{"compound": "La2RuRh3", "space_group": "P63/mmc", "method": "r2SCAN meta-GGA", "La 5d PDOS per atom integrated over occupied states": 2.2, "centre of gravity of the occupied La 5d states with respect to the Fermi energy [eV]": -2.51, "La 4f PDOS per atom integrated over occupied states": 0.2, "centre of gravity of the occupied La 4f states with respect to the Fermi energy [eV]": -1.70, "Ru 4d PDOS per atom integrated over occupied states": 7.2, "centre of gravity of the occupied Ru 4d states with respect to the Fermi energy [eV]": -2.09}
{"compound": "8H-SiC", "system": "Al incorporated on the C sublattice (AlC), 2b site (1/3, 2/3, 0.22)", "method": "HSE06 hybrid DFT", "remark": "further charges may be stable", "photoluminescence linewidth at 300 K for recombination of a valence-band hole with the defect in charge state -1 [eV]": 0.43}
{"compound": "orthorhombic SrYCoO4", "space_group": "Aem2", "method": "r²SCAN+U", "remark": "has imaginary modes", "most imaginary phonon frequency [cm-1]": -29, "ω_max [cm-1]": 800, "highest zone-centre LO frequency [cm-1]": 795}
{"compound": "monoclinic MgZn2Se3", "space_group": "Cc", "method": "HSE06 hybrid DFT", "theoretical smallest direct band-gap energy Eg,dir [eV]": 2.79}
{"compound": "CsSiH", "space_group": "P21/m", "method": "DFT (PBEsol)", "polycrystalline shear wave velocity [km s⁻¹]": 1.410, "θD from the mean sound velocity [K]": 159.1}
{"compound": "monoclinic Sc2Rh2In3", "space_group": "C2/m", "method": "r2SCAN meta-GGA", "CIELAB lightness L*": 74, "CIELAB a* (+ red, − green)": 0.00, "CIELAB b*": -2, "C*": 2}
{"compound": "cubic La4Pd12Ge", "space_group": "Im-3m", "method": "r2SCAN meta-GGA", "average Bader volume per La atom [Å³]": 19.1, "average Bader volume per Pd atom [Å³]": 18.9, "average Bader volume per Ge atom [Å³]": 15.0}
{"compound": "cubic Ta6NiRu", "space_group": "Pm-3", "method": "r2SCAN meta-GGA", "theoretical band gap [eV]": 0.00}
{"compound": "hexagonal ScAlZrSe5", "space_group": "P63mc", "method": "r²SCAN+rVV10", "V/N [Å³/atom]": 24.1}
{"compound": "LaIrSb3", "space_group": "Pbcm", "system": "(201) surface", "method": "r2SCAN meta-GGA", "surface formation energy [J m-2]": 0.90}
{"compound": "rhombohedral Na4Pd3O8", "space_group": "R-3m", "method": "r2SCAN meta-GGA", "energy separation between the two highest valence bands [eV]": 0.18}
{"compound": "Cs2SrCaCl6", "space_group": "Fm-3m", "method": "r²SCAN+rVV10", "energy separation between the two highest valence bands [eV]": 0.00}
{"compound": "orthorhombic Mn2CoSn3", "space_group": "Cmmm", "method": "HSEsol", "lowest ω_opt(Γ) (< 0 if imaginary) [cm-1]": 62.00}
{"compound": "rhombohedral In3Ga2P2As3", "space_group": "R3m", "method": "MACE-MPA-0 (machine-learned potential)", "lowest ω_opt(Γ) (< 0 if imaginary) [cm-1]": 35.04}
{"compound": "orthorhombic MnCoP", "space_group": "Pnma", "lab value": "volume = 11.68 Å³/atom (diffraction)", "method": "r2SCAN meta-GGA", "V/N [Å³/atom]": 11.3}
{"compound": "monoclinic BaTcBr6", "space_group": "C2/m", "method": "r²SCAN+rVV10", "b-axis hole effective mass [mₑ]": 0.95, "hole mass along an axis tilted 13° from [10−1] [mₑ]": 1.0, "effective mass of holes in the [101] direction [mₑ]": 3.2}
{"compound": "monoclinic ordered AgTe0.5Se1.5", "space_group": "Cc", "method": "r²SCAN+rVV10", "formation energy per atom [eV/atom]": -0.08}
{"compound": "rhombohedral CaBiO3", "space_group": "R3", "method": "r2SCAN meta-GGA", "dimensionless Fröhlich hole–phonon coupling constant": 4.39, "hole polaron stabilization energy [meV]": 261, "averaged LO-phonon energy ELO [meV]": 56}
{"compound": "triclinic C6H7N3OS", "space_group": "P-1", "method": "r²SCAN+rVV10", "stiffness matrix element C44 [GPa]": 15.2, "stiffness matrix element C55 [GPa]": 4.4, "stiffness matrix element C66 [GPa]": 9.8, "stiffness matrix element C14 [GPa]": -4.6, "stiffness matrix element C15 [GPa]": 2.0, "stiffness matrix element C16 [GPa]": -0.3}
{"compound": "Ca2Au3GaAl4", "space_group": "P-4m2", "system": "(001) surface, ending in Al over AuGa", "method": "r2SCAN meta-GGA", "vacuum work function [eV]": 3.91}
{"compound": "tetragonal FeRh4Ga5", "space_group": "P4/mmm", "method": "r2SCAN meta-GGA", "Ga 4p PDOS per atom integrated over occupied states": 2.1, "centre of gravity of the occupied Ga 4p states with respect to the Fermi energy [eV]": -4.74}
{"compound": "monoclinic Pb3CrO6", "space_group": "P21/m", "method": "r²SCAN+U", "V/N [Å³/atom]": 17.1}
{"compound": "BaCuAs2O7", "space_group": "P21/c", "method": "r2SCAN meta-GGA", "d ln μ/d ln V of the magnetic moment μ": 0.06, "inverse volume compressibility [GPa]": 50.9}
{"compound": "orthorhombic Bi2O2(SeO4)", "space_group": "Ccce", "method": "r2SCAN meta-GGA", "electron DOS effective mass [mₑ]": 0.67, "NC (300 K) [cm⁻³]": 1.4e+19, "energy separation to the next conduction band [eV]": 0.84, "effective mass (holes) [mₑ]": 2.2, "density of states effective mass of holes [mₑ]": 5.3, "hole effective density of states (Nv) at 300 K [cm⁻³]": 3.1e+20}